Experiment gives CsTe2O6 (R-3m) a band gap of 1.36 eV (powder, diffuse reflectance). With HSE06 hybrid DFT, we obtain for CsTe₂O₆ (R3̄m) a calculated minimum direct energy gap of 1.61 eV. Experiment gives NaBiO3 (R-3) a density of 6.5 g/cm³ (given as relative density). With r2SCANh, we obtain for NaBiO₃ (sodium bismuthate(V)) (R3c) a calculated minimum direct energy gap of 1.41 eV and a mass density of 7.19 g/cm^3. Calculations on Mn₂Ca₄O₇ (Cmce) with HSE06 hybrid DFT yield a calculated minimum direct energy gap of 3.79 eV. Calculations on C₁₆H₁₂N₂O (P1̄) with HSE06 hybrid DFT yield a calculated minimum direct energy gap of 3.78 eV and a calculated band gap including spin-orbit coupling of 3.73 eV. Calculations on YSeF (yttrium fluoroselenide) (P4/nmm) with HSE06 hybrid DFT yield a calculated minimum direct energy gap of 1.86 eV, a calculated band gap including spin-orbit coupling of 1.70 eV and a calculated spin-orbit-corrected direct band-gap energy of 1.70 eV. With HSE06 hybrid DFT, we obtain for BiSmO₃ (C2/m) (remark: 4f levels left out) a calculated minimum direct energy gap of 3.60 eV. With HSE06 hybrid DFT, we obtain for PrLiO₂ (P2₁/c) (remark: 4f levels left out) a calculated minimum direct energy gap of 5.27 eV. With HSE06 hybrid DFT, we obtain for In₄SbAs₃ (P4̄3m) a calculated minimum direct energy gap of 0.21 eV and a calculated band gap including spin-orbit coupling of 0.00 eV. With HSE06 hybrid DFT, we obtain for Rb2MnNp3S8 (R3m) a calculated minimum direct energy gap of 2.13 eV. Calculations on BaSeO₃ (barium selenite) (Pnma) with HSE06 hybrid DFT yield a calculated minimum direct energy gap of 5.53 eV and a calculated band gap including spin-orbit coupling of 5.44 eV. With HSE06 hybrid DFT, we obtain for vaterite LuBO3 (C2/c) a calculated minimum direct energy gap of 7.46 eV. Calculations on NbTaLi₂O₄ (P6̄m2) with r2SCAN meta-GGA yield a calculated minimum direct energy gap of 1.69 eV and a calculated band gap including spin-orbit coupling of 1.64 eV. With HSE06 hybrid DFT, we obtain for Ga₂CaTeO₆ (C2/c) a calculated minimum direct energy gap of 4.38 eV, a calculated band gap including spin-orbit coupling of 4.33 eV and a calculated spin-orbit-corrected direct band-gap energy of 4.35 eV. With HSE06 hybrid DFT, we obtain for PmTiO3Cl (C2/m) (remark: 4f levels left out) a calculated minimum direct energy gap of 5.07 eV and a calculated band gap including spin-orbit coupling of 5.04 eV. With HSE06 hybrid DFT, we obtain for Bi₂Pb₃O₈ (C2/m) a calculated minimum direct energy gap of 2.46 eV, a calculated band gap including spin-orbit coupling of 2.24 eV and a calculated spin-orbit-corrected direct band-gap energy of 2.37 eV. Calculations on Rh₅Ba₆O₁₅ (R32) with HSE06 hybrid DFT yield a calculated minimum direct energy gap of 1.56 eV.